Q: What does r2SCAN+rVV10 give for a F-43m CuI(100)/F-43m CdS(100) stack, lattice match 2?
A: The interfacial work of separation is 1.46 J m⁻², the minimum distance across the interface is 2.21 Å and the interface dipole potential step is -0.15 eV.

Task: estimate the r²SCAN result for Ir6Zn5Ge (space group Cmmm).
Answer: minimum iridium–germanium bond distance d_min 2.56 Å and minimum iridium–zinc bond distance d_min 2.57 Å

Task: estimate the LDA result for the point defect Al(B) in MnB2TiO6 (space group R-3) (25% Al-doped).
Answer: total spin moment per cell 10 μ_B and highest spin magnetic moment among all atomic sites 4.441 μ_B

Q: What does PBEsol give for Ta3WRu2 (space group Imma)?
A: The cell volume per atom is 15.8 A^3/atom.

Task: estimate the r²SCAN result for a (10-11)-oriented ScTaN2 surface (space group P6_3/mmc) (terminated by half a plane of Sc over Ta).
Answer: electron work function 3.45 eV

Task: estimate the r²SCAN result for ZrIrPdGa (space group F-43m).
Answer: reflection dip wavelength λ_dip 480 nm and reflectance at the dip minimum 38 %

Task: estimate the r²SCAN result for CsLiCdO2 (space group C2/m).
Answer: average electron effective mass 0.35 m_0

Task: estimate the r²SCAN result for Ba2Cu5Al5 (space group Amm2).
Answer: E_form -0.28 eV atom⁻¹

Q: What does r²SCAN give for a (100)-oriented A15 Ta3Au surface (terminated by Ta2Au over Ta)?
A: The electron work function is 4.72 eV.

Q: What does r2SCAN+rVV10 give for Tl2CeCu2Se4 (space group C2/m)?
A: The 3d orbital population per Cu atom (occupied states) is 9.7, the centroid of the occupied Cu 3d PDOS (E_VBM = 0) is -2.17 eV, the 4p orbital population per Se atom (occupied states) is 4.6 and the centroid of the occupied Se 4p PDOS (E_VBM = 0) is -2.88 eV.

Q: What does r²SCAN give for Sc3MgC (space group Pm-3m)?
A: The zz component of the Sc electric-field-gradient tensor in its principal axis system is -9.58 ×10²¹ V/m², the η of the EFG at Sc is 0.00, the modulus of the scandium nuclear quadrupole coupling e²Qq/h is 50.9 MHz, the highest ν_NQR(Sc) is 10.9 MHz, the zz component of the Mg electric-field-gradient tensor in its principal axis system is 0.00 ×10²¹ V/m² and the zz component of the C electric-field-gradient tensor in its principal axis system is 0.00 ×10²¹ V/m².

Task: estimate the r2SCAN+rVV10 result for Rb2CuICl3 (space group Aea2).
Answer: spacing between the uppermost valence band and the next one of like spin 0.08 eV

Task: estimate the r2SCAN+rVV10 result for Na4Ge2Te5 (space group P-1).
Answer: elastic stiffness C45 -1.2 GPa, elastic stiffness C46 -0.6 GPa and elastic stiffness C56 0.5 GPa

Task: estimate the r²SCAN result for a (10-10)-oriented MnCo6Ni6B surface (space group R-3).
Answer: electron work function 4.49 eV

Task: estimate the r²SCAN result for ordered HfGe0.25Si0.75 (space group P2_1/m).
Answer: proportion of the positive part of the thermal expansion coefficient α at 300 K cancelled by phonons with Grüneisen parameter γ < 0, from the r2SCAN functional 0.00 % and mean linear thermal expansion coefficient at 300 K within the full quasi-harmonic approximation (r2SCAN) 8.3 ppm/K

Q: What does r²SCAN give for brookite TiO2 (space group Pbca) (+1.5% uniaxial strain along [100])?
A: The cell volume per atom is 10.8 A^3/atom.
Experiment gives unstrained TiO2 (Pbca) a volume of 10.72 Å³/atom (diffraction).

Q: What does r2SCAN with HSE06 band edges give for Sb vacancy in BaNbSbO6 (space group P-31c)?
A: The PL FWHM (300 K, hole capture, initial charge -1) is 0.67 eV.

Task: estimate the HSE06 result for Rb2Be2Si2O7 (space group Pnn2).
Answer: calculated band gap 6.24 eV

Task: estimate the r²SCAN result for CaCo2Si3 (space group Cmcm).
Answer: product λ⟨ω²⟩ of EPC constant and mean square phonon frequency in r2SCAN, with any SOC correction 197 meV² and logarithmic average phonon frequency ω_log in r2SCAN, including any spin-orbit correction 25.7 meV

Q: What does HSE06 give for Cu2CdSiO4 (space group C2/m) (keeping the Cu2ZnSiO4 lattice)?
A: The calculated Eg^dir is 3.007 eV.

Q: What does r2SCAN+rVV10 with HSE06 band edges give for the P4_12_12 SiO2(001)/R-3m GaGeTe(0001) heterojunction?
A: The band offset VBM(SiO2) − VBM(GaGeTe) is -4.30 eV and the band offset CBM(SiO2) − CBM(GaGeTe) is 2.45 eV.

Task: estimate the HSE06 result for a (100)-oriented PbSn4S5 surface (space group I4) (18.3 Å slab).
Answer: γ_surf -0.13 J m⁻²

Task: estimate the r2SCAN+rVV10 result for amorphous silicon magnesium oxynitride (Si0.81Mg0.19O1.576N0.156) (remark: a learned potential made the glass).
Answer: average BEC of Mg 2.05 e, average BEC of N -1.98 e, average BEC of O -1.70 e and average BEC of Si 3.21 e

Q: What does r2SCAN + SOC give for rubidium hydrogen sulfate (space group P2_1/c)?
A: The r²SCAN energy gap with spin-orbit interaction is 6.24 eV.

Q: What does r²SCAN give for YScPd2Al4 (space group Amm2)?
A: The zz component of the Y electric-field-gradient tensor in its principal axis system is 6.10 ×10²¹ V/m², the η of the EFG at Y is 0.89, the zz component of the Sc electric-field-gradient tensor in its principal axis system is -2.51 ×10²¹ V/m², the η of the EFG at Sc is 0.72, the modulus of the scandium nuclear quadrupole coupling e²Qq/h is 13.4 MHz and the highest ν_NQR(Sc) is 2.71 MHz.

Q: What does r2SCAN+rVV10 give for KNiPaTe3 (space group P2_1/m)?
A: The product of resistivity and electron mean free path along the least favourable axis is 494 ×10⁻¹⁶ Ω m² and the degree of spin polarization of the current is -51 %.

Task: estimate the r2SCAN+rVV10 result for C6H9O9P3 (space group P-1).
Answer: cell volume per atom 9.9 A^3/atom
When C6H9O9P3 (P-1) is measured, the volume is 10.34 Å³/atom (120 K, diffraction).

Task: estimate the r²SCAN result for Ta2FeRu5B2 (space group P4/mbm).
Answer: 2p orbital population per B atom (occupied states) 2.5 and DOS-weighted average of E − EF over occupied B 2p states -4.69 eV

Task: estimate the SG4 result for Sr2Pt2Si3Ge3 (space group C2).
Answer: average DOS within approximately ±0.4 eV of the Fermi level 0.301 states/eV per atom and formation energy referenced to the I4mm phases of SrPtGe3 and SrPtSi3 6.013 meV atom⁻¹

Task: estimate the HSE06 + SOC result for electrons in Y2Ti2O7 (space group Cmc21).
Answer: Seebeck coefficient (1e+18 cm⁻³ doping, 300 K) -720 uV/K, Seebeck coefficient (1e+19 cm⁻³ doping, 300 K) -522 uV/K, Seebeck coefficient (1e+20 cm⁻³ doping, 300 K) -324 uV/K and Seebeck coefficient (1e+21 cm⁻³ doping, 300 K) -126 uV/K

Q: What does r2SCAN + SOC give for NaNbO2 (space group P6_3/mmc)?
A: The Seebeck coefficient at zero doping and T = 900 K is 394 uV/K.

Q: What does r2SCAN+U give for LiMnP2O7 (space group C2)?
A: The AFM ordering temperature (TN) is 18 K, the magnetic transition temperature (MFA) is 25 K, the Weiss temperature is 14 K, the total magnon bandwidth W_mag is 5.9 meV, the max. magnon speed is 1.1 km s⁻¹ and the lowest magnon propagation speed is 0.31 km s⁻¹.